DFT results

LaOBr [P4/nmm] was studied in revPBE+D3, where its formation energy per atom equals -3.0 eV atom⁻¹.

C17H16N2S [P-1] was studied in r²SCAN+rVV10, where its formation energy per atom equals 0.0 eV atom⁻¹.

Within r²SCAN+rVV10, Na3TlBr6 [P21/c] is found to have a formation energy per atom of -1.3 eV atom⁻¹.

Within r²SCAN+U, Fe$_3$MoO$_6$ (iron molybdenum oxide) [Cm] is found to have a formation energy per atom of -1.7 eV atom⁻¹.

Sc$_2$PAs [R$\bar{3}$m] was studied in LAK (remark: doubtful: it includes the strain energy of another functional's geometry), where its formation energy per atom equals -1.5 eV atom⁻¹.

CuHgPtO$_4$ (copper mercury platinum oxide) [Imma] was studied in r²SCAN+U, where its formation energy per atom equals -0.7 eV atom⁻¹.

Within r2SCAN, the Mg-Hf-Ga compound MgHfGa$_6$ [P4/mmm] is found to have a formation energy per atom of -0.2 eV atom⁻¹.

KErSnBr$_6$ (potassium erbium tin bromide) [P312] was studied in r²SCAN+rVV10, where its formation energy per atom equals -1.7 eV atom⁻¹.

Ba$_3$Ag$_3$Cd$_2$GaGe$_6$ [F222] was studied in r2SCAN, where its formation energy per atom equals -0.4 eV atom⁻¹.

Within r²SCAN+rVV10, GaC$_3$NH$_{12}$ [R3m] is found to have a formation energy per atom of -0.1 eV atom⁻¹.

TlSc$_8$Se$_3$S$_9$ [Pm] was studied in r2SCAN, where its formation energy per atom equals -2.0 eV atom⁻¹.

Within vdW-DF, the La-Rh-Al compound LaRhAl$_5$ [P4/mmm] is found to have a formation energy per atom of -0.6 eV atom⁻¹.

A random solid solution of Zr$_{0.767}$Nb$_{0.233}$C [Fm$\bar{3}$m] was studied in r2SCAN, where its formation energy per atom equals -0.9 eV atom⁻¹.

SrSe2 [Pnma] was studied in r²SCAN+rVV10, where its formation energy per atom equals -1.5 eV atom⁻¹.

Ti$_2$AgH$_2$ (titanium silver hydride) [I4/mmm] was studied in PBEsol, where its formation energy per atom equals -0.3 eV atom⁻¹.

Within r2SCAN, Sr$_4$SnO$_6$ (strontium tin oxide) [R$\bar{3}$c] is found to have a formation energy per atom of -2.7 eV atom⁻¹.

Within rVV10, In$_2$Sn$_3$S$_3$Te$_3$ [R3m] is found to have a formation energy per atom of -0.4 eV atom⁻¹.

W2MoS4Se2 [P-6m2] was studied in LDA (remark: doubtful: it includes the strain energy of another functional's geometry), where its formation energy per atom equals -0.9 eV atom⁻¹.

Cu$_8$O$_7$ (copper oxide) [Cm] was studied in r2SCAN, where its formation energy per atom equals -0.6 eV atom⁻¹.

Within PBEsol, Sn$_4$CGe$_3$ [Amm2] is found to have a formation energy per atom of 0.5 eV atom⁻¹.

Within LDA, the Sr-Ir-Sn compound SrIr$_2$Sn$_2$ [P4/nmm] is found to have a formation energy per atom of -0.5 eV atom⁻¹.

OsAl31Sb8As24 [Cm] was studied in r²SCAN+rVV10, where its formation energy per atom equals -0.4 eV atom⁻¹.

Within r2SCAN, Sr$_2$P$_2$TeO$_9$ [P$\bar{1}$] is found to have a formation energy per atom of -2.6 eV atom⁻¹.

Within r2SCAN, MgHf$_3$N (magnesium hafnium nitride) [Pm$\bar{3}$m] is found to have a formation energy per atom of -0.7 eV atom⁻¹.

Within r2SCAN, La2Pt9Al [Cmmm] is found to have a formation energy per atom of -1.0 eV atom⁻¹.

γ-InSe was studied in revPBE+D3, where its formation energy per atom equals -0.5 eV atom⁻¹. Experiment gives it a formation enthalpy of -0.611 eV per atom (at 298 K).

Within r²SCAN+D3(BJ), In$_4$GaAlAs$_6$ (indium gallium aluminum arsenide) [Cm] (remark: doubtful: it includes the strain energy of another functional's geometry) is found to have a formation energy per atom of -0.4 eV atom⁻¹.

HgAs$_2$S$_4$ [C2/m] was studied in r²SCAN+rVV10, where its formation energy per atom equals -0.1 eV atom⁻¹.

BiSb$_2$S$_5$ [Ama2] was studied in r²SCAN+rVV10, where its formation energy per atom equals -0.3 eV atom⁻¹.

Bi$_2$ZnO$_6$ (bismuth zinc oxide) [P4$_2$/mnm] was studied in r2SCAN, where its formation energy per atom equals -1.1 eV atom⁻¹.

Within HSE06, rock-salt NaBr is found to have a formation energy per atom of -1.7 eV atom⁻¹. In the lab, it shows a formation enthalpy of -1.873 eV/atom (B1, 298 K).

Within r²SCAN+U+rVV10, Rb$_3$Mo$_2$Br$_9$ (rubidium molybdenum bromide) [P6$_3$/mmc] is found to have a formation energy per atom of -1.4 eV atom⁻¹.